Computed values

Ge2O6Ti (#15) / DFT (r2SCAN) / band-gap shift per unit pressure 16.3 meV/GPa / calculated change in band gap per unit volumetric strain -1.56 eV / calculated logarithmic volume derivative of the minimum direct bandgap -2.02 eV / bulk modulus of elasticity 95.4 GPa
Rb4MgAs2 (R-3m) / r2SCAN+rVV10 / effective mass of holes in the a–b plane 2.4 mₑ / hole effective mass along the c axis 14 mₑ
Ca3WO6 (R-3), interstitial O / r2SCAN with HSE06 band edges (remark: further charges may be stable) / charge-state transition level (+/0) referenced to the VBM 1.46 eV / charge-state transition level (+/0) under the CBM 3.42 eV / charge-state transition level (0/2-) referenced to the VBM 3.06 eV / charge-state transition level (0/2-) under the CBM 1.82 eV
Co3Ge2Mn (#51), (1 0 1) face / DFT (r2SCAN) / surface energy 1.3 J/m²
Pb4Se5Sn (#12), (1 1 0) face, 8.1 Å thick film / N12 / surface ionization potential (IP) 4.4 eV
F4PtRb2 (#123) / r2SCAN shifted to the HSE06 gap / n_o(589 nm) 1.55 / RI at 589 nm (along c) 1.61
BaLa4Ti4O15 (P-3) / DFT (r2SCAN) / calculated E_gap 2.5 eV [measured: BaLa4Ti4O15 (P-3c1): band gap 3.85 eV (powder, diffuse reflectance onset)]
MgZn7O8 (Cm), O vacancy, site 2a at 0.28 0 0.67, in the growth that favours it most / r2SCAN with HSE06 band edges (remark: further charges may be stable) / defect formation enthalpy with the Fermi energy at midgap 0.33 eV
Pm-3m VTc(100) on Cc Ga2Se3(010) / r2SCAN+rVV10 (remark: this method failed a lab check: work of separation) / ideal work of separation 2.51 J/m²
AlP3Si (#62), (0 0 1) face, 12.1 Å thick film / DFT (LDA) / E_vac − E_CBM 4.9 eV
B8Pb2Sc2Zr3 (#187) / DFT (PBEsol) / modulus of elasticity in shear 99 GPa / tensile modulus 238 GPa
Mg3Te4Zn (#215), valence-band holes / r2SCAN+SOC / max. power factor/τ (T = 300 K) 7.7 ×10¹⁰ W/(m K² s) / max. power factor/τ (T = 600 K) 22 ×10¹⁰ W/(m K² s) / max. power factor/τ (T = 900 K) 41 ×10¹⁰ W/(m K² s)
C4H3NO4S4 (#14) / r2SCAN+rVV10 / formation energy relative to the convex hull 290 meV/atom / cohesive energy (E_coh) 4.51 eV atom⁻¹ / ρ_calc 2.13 g/cm³
Ag2Ga4HgY2Zn (#21) / DFT (LDA) / ΔH_f -0.5 eV atom⁻¹
AgCuScY (#216) / HSE12 (remark: doubtful) / mean Fermi speed 5.846 10⁵ m/s
Pb0.867Cr0.133Te (#225), chemically disordered alloy / r2SCAN+rVV10 / mean nearest-neighbour Pb–Te distance 3.24 Å / mean nearest-neighbour Cr–Te distance 3.00 Å